Calculated properties

The (10-10) face of NiAl6 in No. 148 (10.5-Å-thick slab) was studied in PBEsol+DMFT, where its maximum long-time d-shell magnetic moment in the paramagnetic phase equals 0.035 μ_B, its max. d-shell μ_inst equals 0.994 μ_B and its QP mass enhancement equals 1.036.

Within r²SCAN+rVV10, TlUSe2Cl in P21/m is found to have an E(VB) − E(VB−1) in the spin channel of the valence-band maximum of 0.01 eV.

defect chalcopyrite MgGa2Se4 was studied in DFT-PBEsol, where its density equals 4.561 g/cm^3, its average nearest-neighbor distance ⟨d_NN⟩ equals 2.443 angstrom, its unit-cell parameter a equals 5.706 angstrom, its lattice parameter c equals 10.73 angstrom and its mean interatomic distance between selenium and its 3 nearest neighbouring atoms equals 2.474 angstrom. As measured, it has a = 5.7, c = 10.726 Å (defect chalcopyrite-like, tetragonal, single crystal, 300 K, single-crystal XRD).

Within DFT-r2SCAN, Y2PdAu3Al4 in P-4m2 (remark: metallic, and in good metals electrons carry most of the heat) is found to have a Pugh's ratio B/G of 2.85, a longitudinal sound velocity v_L of 4.43 km/s, a shear-wave speed c_s of 2.17 km/s, a Debye sound velocity v_D of 2.44 km/s, a Debye temperature θ_D of 271 K and a minimum phonon thermal conductivity of 0.68 W/m·K.

Within DFT-r2SCAN, CaY2Ge4O12 in No. 67 is found to have a 2p orbital population per O atom (occupied states) of 5.0 and a mean energy of the filled oxygen 2p states measured from the valence band edge of -2.24 eV.

Within DFT-r2SCAN, SrMgPt in No. 189 is found to have a stiffness coefficient c11 of 81.6 GPa, a stiffness coefficient c12 of 37.6 GPa, a stiffness coefficient c13 of 48.7 GPa, a stiffness coefficient c33 of 91.8 GPa and a stiffness coefficient c44 of 39.7 GPa.

Sc3PtGa3Ge2 in No. 189 was studied in DFT-r2SCAN, where its ε_2^inter(0.5 eV) equals 29, its ε_2^inter(0.75 eV) equals 16, its ε_2^inter(1 eV) equals 17, its ε_2^inter(1.25 eV) equals 21, its ε_2^inter(1.5 eV) equals 21 and its ε_2^inter(2 eV) equals 23.

Rb2TiAt6 in No. 225 was studied in r²SCAN+rVV10, where its 4p orbital population per Rb atom (occupied states) equals 6.0, its mean energy of the filled rubidium 4p states measured from the valence band edge equals -11.00 eV, its 3d orbital population per Ti atom (occupied states) equals 2.6, its mean energy of the filled titanium 3d states measured from the valence band edge equals -2.38 eV, its 6p orbital population per At atom (occupied states) equals 5.4 and its mean energy of the filled astatine 6p states measured from the valence band edge equals -1.83 eV.

TlSe2Cl6 in No. 15 was studied in r²SCAN+rVV10, where its Se atomic magnetic moment μ(Se) equals 0.15 μ_B.

CuRh2Se4 in Fd-3m was studied in DFT-r2SCAN, where its superconducting transition temperature for μ* = 0.10 equals 7.0 K and its superconducting transition temperature for μ* = 0.16 equals 4.2 K.

The (010) face of HfTiSi in No. 62 (3.6-Å-thick slab) was studied in r²SCAN+SOC, where its near-Fermi-level density of states (DOS, window half-width ≈ 0.2 eV) equals 1.678 states/eV per atom.

F on Te's site in AgCuInGaTe4 in I-4 was studied in r²SCAN+rVV10 with HSE06 band edges, where its transition level ε(-/+) measured from the VBM equals 0.52 eV and its transition level ε(-/+) measured down from the CBM equals 0.59 eV.